First-principles data

monoclinic N$_{2}$SiSr (space group P2$_{1}$/c); HSE06, with r2SCAN's spin-orbit correction; theoretical band gap in the cell 4.07 eV [experiment: optical gap 4.2 eV (roughly, at an unstated temperature)]